1. cubic triniobium tin (Nb3Sn): r2SCAN E_hull 0.0 meV atom⁻¹, cohesive energy of the solid 5.87 eV per atom, total DOS at the Fermi energy 1.38 per eV per atom, Sommerfeld parameter γ from the bare DOS at EF 13.00 mJ/(mol K²), density 8.84 g/cm3, formation enthalpy with spin-orbit coupling -0.227 eV per atom [expt.: Sommerfeld coefficient = 54.8 mJ/(mol K²) (A15), density = 8.92 g/cm³ (Cr3Si type, from X-ray cell, X-ray density); NbSn0.3333 (alloy, Pm-3n): formation enthalpy = -21.59 kJ/mol (298 K, Knudsen effusion mass spectrometry at high temperature)]
2. orthorhombic La3MnSe6 (lanthanum manganese selenide) [Cmc2_1, orthorhombic]: r²SCAN+rVV10 E_hull 112 meV atom⁻¹, cohesive energy of the solid 5.10 eV per atom, total DOS at the Fermi energy 0.45 per eV per atom, Sommerfeld parameter γ from the bare DOS at EF 10.6 mJ/(mol K²), density 5.39 g/cm3
3. cubic intermetallic Sc3Ni2Al [Fd-3m, cubic]: r2SCAN E_hull 5 meV atom⁻¹, cohesive energy of the solid 4.66 eV per atom, total DOS at the Fermi energy 0.69 per eV per atom, Sommerfeld parameter γ from the bare DOS at EF 9.72 mJ/(mol K²), density 4.61 g/cm3
4. BaGdAgFeO5 [P4mm]: r²SCAN+U E_hull 80 meV atom⁻¹, total DOS at the Fermi energy 0.06 per eV per atom, Sommerfeld parameter γ from the bare DOS at EF 1.26 mJ/(mol K²), density 7.09 g/cm3
5. cubic Sm3Ru4Ge13 (samarium ruthenium germanide) [Pm-3n, cubic]: r2SCAN E_hull 70 meV atom⁻¹, total DOS at the Fermi energy 0.36 per eV per atom, Sommerfeld parameter γ from the bare DOS at EF 17.0 mJ/(mol K²), density 8.07 g/cm3
6. rhombohedral K6TiF12 (potassium titanium fluoride) [R-3, rhombohedral]: r2SCAN E_hull 62 meV atom⁻¹, cohesive energy of the solid 3.95 eV per atom, total DOS at the Fermi energy 0.65 per eV per atom, Sommerfeld parameter γ from the bare DOS at EF 28.9 mJ/(mol K²), density 2.39 g/cm3
7. hexagonal FeH2KO6P2 [P6_3mc, hexagonal]: r²SCAN+U vibrational entropy S_vib at T = 50 K 19 J/(mol K), vibrational entropy S_vib at T = 100 K 62 J/(mol K), vibrational entropy S_vib at T = 200 K 144 J/(mol K), vibrational entropy S_vib at T = 298 K 210 J/(mol K), vibrational entropy S_vib at T = 600 K 359 J/(mol K), vibrational entropy S_vib at T = 1000 K 491 J/(mol K)
8. orthorhombic intermetallic SrNi2Ir [Pmmn, orthorhombic]: r2SCAN E_hull 44 meV atom⁻¹, cohesive energy of the solid 4.69 eV per atom, total DOS at the Fermi energy 0.60 per eV per atom, Sommerfeld parameter γ from the bare DOS at EF 5.64 mJ/(mol K²), density 8.46 g/cm3, formation enthalpy with spin-orbit coupling -0.141 eV per atom